Task: estimate the r2SCAN meta-GGA result for SnTi2Y (Cmcm).
Answer: energy above the convex hull 1 meV per atom, cohesive energy 4.67 eV/atom, density of states at the Fermi level 0.47 per eV per atom, unrenormalized Sommerfeld coefficient γ0 4.40 mJ/(mol K²), density ρ 5.61 g/cm^3 and E_form (SOC) -0.485 eV/atom

Q: What does PBEsol+DMFT give for PdTe2 (P-3m1) (uniaxial strain ∥ [11-20]: +1%)?
A: The electronic specific-heat coefficient γ is 3.534 mJ/(mol K²).
Experiment gives PdTe2 (P-3m1) a Sommerfeld coefficient of 6 mJ/(mol K²) (from 0.4 to 3 K, from the normal state's heat capacity, on a single crystal).